## O₅Sc₂Si (I4₁/amd)
r2SCAN results
basal-plane hole effective mass: 1.9 mₑ
c-axis hole effective mass: 2.5 mₑ

## Ga₃LaPd₂ (P6/mmm)
LAK results
V/N: 19 Å^3/atom
observed: volume 18.29 Å³/atom (diffraction)